First-principles data

2H-CuAlO2 (-3.6% biaxial strain in the (11-20) plane) was studied in PBEsol (remark: without LO-TO splitting), where its highest-frequency Γ mode without LO–TO splitting equals 891 cm^-1. Experiment gives unstrained CuAlO2 (delafossite, R-3m) a highest zone-centre phonon of 767 cm⁻¹ (powder, Raman spectroscopy). delafossite AgInO2 in R-3m was studied in BLYP (remark: without LO-TO splitting), where its highest-frequency Γ mode without LO–TO splitting equals 550 cm^-1. Measurements on it find a highest zone-centre phonon of 614 cm⁻¹ (3-layer polytype, powder, Raman). Within PBEsol, β-WB (+2.4% uniaxial strain along [010]) (remark: without LO-TO splitting) is found to have a highest-frequency Γ mode without LO–TO splitting of 708 cm^-1. Ag2GeTeO6 in R3, No. 146 was studied in r²SCAN (remark: without LO-TO splitting), where its highest-frequency Γ mode without LO–TO splitting equals 682 cm^-1. TiPt6Pd in P4/mmm, No. 123 was studied in PET-OMAD-S (machine-learned potential) (remark: without LO-TO splitting), where its highest-frequency Γ mode without LO–TO splitting equals 203 cm^-1. Within PBEsol, LaCoP in I41md, No. 109 (-1.6% biaxial strain in the (001) plane) (remark: without LO-TO splitting) is found to have a highest-frequency Γ mode without LO–TO splitting of 337 cm^-1. KCd(CO3)F in P-6c2, No. 188 was studied in r²SCAN (remark: without LO-TO splitting), where its highest-frequency Γ mode without LO–TO splitting equals 1442 cm^-1. Experimentally, it has a highest zone-centre phonon of 1432 cm⁻¹ (the peak of a broad band, by infrared spectroscopy, on a powder in KBr). ZrVNb2N4 in Pmm2, No. 25 was studied in PBEsol (remark: without LO-TO splitting), where its highest-frequency Γ mode without LO–TO splitting equals 694 cm^-1.